Simulation summary

MoCr7 (space group I4/mmm), -1% biaxial strain in the (001) plane by DFT (PBEsol) => lowest optical phonon frequency at Γ (imaginary shown as negative) 180.4 cm-1
Sr8PtGa2 (space group C2/m) by r2SCAN+rVV10 => net μ_spin (SOC) 0.94 μB per formula unit
ScTiMo4 (space group F-43m), on the lattice of ScHfMo4 by optB88-vdW => density of states N(E) averaged over approximately E_F ± 0.2 eV 0.840 states/eV per atom
CaCuF6 (space group P-1) by r2SCAN meta-GGA => total magnetic moment per atom 0.0 μB/atom
BaAlF5 (barium pentafluoroaluminate) (space group P21/c), V_F defect, site 4e at 0.43 0.62 0.45 by r2SCAN with HSE06 band edges => ZPL (h⁺ capture at q = 0) 7.41 eV, relaxation energy for hole capture in charge state 0 2.44 eV, mean phonon energy ħω for hole capture at q = 0 51 meV, Huang–Rhys factor S (lower bound, hole capture, q = 0) 48.0, classical barrier for nonradiative hole capture in charge state 0 2.53 eV, photoluminescence peak energy for radiative recombination of a valence-band hole with the defect in charge state 0 4.97 eV
CaGaF6 (space group Fm-3m) by r2SCAN meta-GGA => V/N 18 A^3/atom
SrCaSe2 (space group P4/nmm) by r2SCAN+rVV10 => elastic tensor component C11 91.1 GPa, elastic tensor component C12 40.5 GPa, elastic tensor component C13 16.8 GPa, elastic tensor component C33 117 GPa, elastic tensor component C44 25.5 GPa, elastic tensor component C66 49.4 GPa
AcTeCl (space group Pnma) by r2SCAN+rVV10 => effective mass of electrons 0.44 m_e
NbRe–a-Al2O3 interface by r2SCAN with HSE06 band edges (remark: a learned potential made the glass; doubtful) => p-type barrier height 4.51 eV
TiS3 (space group P21/m), at 300 K by r2SCAN+rVV10 => lattice thermal conductivity κ_L 8.5 W/m·K, lattice thermal conductivity κ_l in the absence of isotopic disorder 8.6 W/m·K, κ_L at 100 nm grain size 5.8 W/m·K, phonon thermal diffusivity 4.4 mm²/s, C_V/V 1.93 MJ/(m³ K), anharmonic phonon line width in % of frequency (heat-capacity-weighted average) 2.4; vs experiment: thermal conductivity 3.5 W/(m K) (polycrystal, 95% dense, laser flash diffusivity from 323 K)
Na2V(SO4)F3 (space group P-1) by r2SCAN+U => n-type DOS effective mass 16 m_e, CB effective density of states at room temperature 1.6e+21 cm^-3, separation between the lowest conduction band and the next one of the same spin 1.34 eV, ΔE from CBM to opposite-spin CBM 0.14 eV, m_h* (DOS) 18 m_e, effective density of states for holes at room temperature 1.9e+21 cm^-3
SrLa3Pd8 (space group R3m) by r2SCAN meta-GGA => main component V_zz of the EFG tensor at Sr -0.15 ×10²¹ V/m², quadrupole asymmetry parameter for strontium 0.00, Sr NQCC (absolute value) 1.09 MHz, highest Sr NQR frequency 0.181 MHz
Ca3Au8Ga3 (space group C2/m) by r2SCAN meta-GGA => elastic tensor component C44 23.1 GPa, elastic tensor component C55 19.0 GPa, elastic tensor component C66 29.0 GPa, elastic tensor component C15 -1.8 GPa, elastic tensor component C25 -4.7 GPa, elastic tensor component C35 0.0 GPa
FrCaAsO4 (space group P21/m) by r2SCAN meta-GGA => distance to the convex hull 0.0 meV atom⁻¹, density ρ 4.97 g/cm^3, spin-orbit-corrected formation energy per atom -2.225 eV/atom
YMgSi (space group P-62m) by r2SCAN meta-GGA => V/N 22 A^3/atom
CoRhTeO6 (space group P-31c) by r2SCAN+U => elastic tensor component C11 313 GPa, elastic tensor component C12 153 GPa, elastic tensor component C13 86.7 GPa, elastic tensor component C33 164 GPa, elastic tensor component C44 63.2 GPa, elastic tensor component C15 -12.7 GPa
Na8SF6 (space group R-3), on the lattice of Ag8SF6 by B3LYP+SOC => calculated band gap E_g 4.0 eV
Ba2CdSiF2 (space group P63/mmc) by r2SCAN+rVV10 => density ρ 5.11 g/cm^3, ΔE vs. competing phases 51 meV atom⁻¹, cohesive energy 4.35 eV/atom
ScIn2 (space group Cmmm) by r2SCAN meta-GGA => ρλ product along the least favorable axis 23.3 ×10⁻¹⁶ Ω m²
Cs2VO(P2O7) (space group Pnma) by r2SCAN+U => mean combined spin moment of each V atom and the polarization it induces 1 Bohr magnetons
SnSb2O6 (space group C2/c) by DFT (PBEsol) => V/N 13 A^3/atom
CuTaS3 (space group Pnma) by r2SCAN meta-GGA => low-frequency dielectric constant 20
Ag3PdBr7 (space group Cm) by r2SCAN+rVV10 => m_e* at 18° from the (100) plane normal 0.54 m_e, electron m* at 18° relative to the c axis 0.88 m_e, m_e* along b 0.92 m_e
PdAgAl2 (space group P4/mmm) by r2SCAN meta-GGA => average Bader charge of Pd -1.76 e, average Bader charge of Ag -1.34 e, average Bader charge of Al 1.55 e